DFT results

Ra3Li4P4 (Immm, orthorhombic)
functional: r2SCAN with spin–orbit coupling
valence-band spin splitting: 0.00 meV
spin-splitting coefficient αVB: 0.00 eV Å
energy separation of the spin-split conduction bands: 0.00 meV
linear spin-splitting coefficient of the conduction band: 0.00 eV Å

In4Rh2CaBa (Amm2, orthorhombic)
functional: r2SCAN meta-GGA
width of the hyperbolic frequency range: 0.00 eV
mean imaginary dielectric constant ε₂ due to interband transitions at wavelengths of 800 to 2500 nm: 30

Au4Ag5Pd2 (P2/m, monoclinic)
functional: r2SCAN meta-GGA
spectral reflectance R(λ) at 450 nm: 57 %
spectral reflectance R(λ) at 550 nm: 63 %
spectral reflectance R(λ) at 633 nm: 65 %
spectral reflectance R(λ) at 650 nm: 65 %

ZnRu2W (Fm-3m, cubic), neutral Zn monovacancy (V_Zn), 32 atoms per supercell
functional: r2SCAN+D3(BJ)
near-Fermi-level density of states (DOS, window half-width ≈ 0.4 eV): 0.300 states/eV per atom

InRuCoZr (F-43m, cubic)
functional: r2SCAN meta-GGA
elastic constant C11: 252 GPa
elastic constant C12: 105 GPa
elastic constant C44: 93.7 GPa

PtNi3 (Cmmm, orthorhombic)
functional: r2SCAN meta-GGA
cell volume per atom: 11.9 Å^3/atom

Sc4CS3 (Pnnm, orthorhombic)
functional: r2SCAN meta-GGA
theoretical density: 3.59 g cm⁻³
energy above the convex hull of competing phases: 7 meV atom⁻¹
electronic DOS g(EF): 0.42 per eV per atom

BaAuSn3 (I4mm)
functional: r2SCAN meta-GGA
cell volume per atom: 28.6 Å^3/atom
expt.: volume = 27.75 Å³/atom (293 K, diffraction)

K2BeVSe4 (Fddd)
functional: r2SCAN+rVV10
NN Be–Se separation: 2.25 Å
NN V–Se separation: 2.33 Å
NN K–Se separation: 3.40 Å

Ru0.5Ir0.5O2 (P42/mnm), random alloy
functional: r2SCAN meta-GGA
cell volume per atom: 10.5 Å^3/atom

AgLaTe (P4/nmm, tetragonal)
functional: PET-MAD-S 1.6 (machine-learned potential)
lowest optical phonon frequency at Γ (imaginary shown as negative): 38.20 1/cm

TiNbS4 (P2/m)
functional: r2SCAN+rVV10
cell volume per atom: 19.3 Å^3/atom

CuSrBaO3 (Pmmm, orthorhombic), 1:1 superlattice
functional: OFR2
remark: doubtful
net magnetization: 0.04 μ_B/atom

Fr3P (P63/mmc, hexagonal)
functional: r2SCAN+rVV10
absorptance averaged over the solar spectrum in the opaque limit: 73 %
light transmittance τv of a 10 nm layer: 55 %
width of the hyperbolic frequency range: 0.00 eV
mean imaginary dielectric constant ε₂ due to interband transitions at wavelengths of 800 to 2500 nm: 5.1

(1 0 0) RbIO3 surface (Pmn21, orthorhombic), 12.6-Å-thick slab
functional: HISS+SOC
calculated band-gap energy: 5.13 eV
expt.: bulk RbIO3 (R3m): band gap = 4.0 eV (powder)

α-CdP2(100) on tetragonal PrOBr(001)
functional: r2SCAN+rVV10 with HSE06 band edges
remark: 4f levels left out
hole barrier from the film into the substrate: 3.13 eV
electron barrier from the substrate into the film: -0.13 eV

Pb2SrCs2Se4 (C2/m, monoclinic), (001) biaxial strain, ε∥ = -1.5%, ε⊥ = 0
functional: r2SCAN meta-GGA
lowest optical phonon frequency at Γ (imaginary shown as negative): 29.36 1/cm
average high-frequency dielectric constant: 5.532
n∞ (orientational average): 2.352

LaRu2Zn2C (P4/mmm)
functional: HSE12
remark: without LO-TO splitting
highest phonon wavenumber at q = 0 (without LO–TO splitting): 459 1/cm

inverse spinel SnZn2O4 (Imma, orthorhombic)
functional: r2SCAN with spin–orbit coupling
undoped conductivity σ along lattice vector a divided by scattering time τ at 900 K: 0.00081 ×10¹⁸ per Ω m s
intrinsic b-axis conductivity per unit relaxation time (σb/τ) at T = 900 K: 0.00065 ×10¹⁸ per Ω m s
relaxation-time-normalized electrical conductivity of the undoped crystal parallel to the c axis at 900 K: 0.00065 ×10¹⁸ per Ω m s

2H-MoS2 (P63/mmc, hexagonal), Ag incorporated on the Mo sublattice (Ag_Mo)
functional: HSE06 hybrid DFT
zero-phonon transition energy for electron capture by the q = 0 defect: 0.86 eV
reorganization energy for electron capture by the q = 0 defect: 0.04 eV
peak emission energy Eem for electron capture at charge 0 (if radiative): 0.82 eV
full width at half maximum of the emission band at room temperature for electron capture at charge 0: 0.11 eV

Cs2Li2GeO4 (P-1)
functional: r2SCAN meta-GGA
NN Ge–O separation: 1.74 Å
NN Li–O separation: 1.89 Å
NN Cs–O separation: 2.90 Å

FeMnAs (P-62m, hexagonal)
functional: r2SCAN meta-GGA
plasma frequency: 2.14 eV
rms Fermi velocity ⟨v_F²⟩^(1/2): 2.58 ×10⁵ m/s
product of electrical resistivity ρ and carrier mean free path λ: 28.9 ×10⁻¹⁶ Ω m²
minimum plasma frequency: 1.82 eV
max. plasma freq.: 2.68 eV
figure of merit ρλ along the optimal transport axis: 18.6 ×10⁻¹⁶ Ω m²

W7Mo (R-3m)
functional: r2SCAN meta-GGA
calculated band-gap energy: 0.00 eV

KGeIO6 (P312, trigonal)
functional: r2SCAN shifted to the HSE06 gap
refractive index extrapolated to infinite wavelength: 1.73
optical permittivity ε_opt: 2.99
n at 589 nm: 1.75
Δn (long-wavelength limit): 0.068
refractive-index anisotropy at 589 nm: 0.074
Abbe value: 43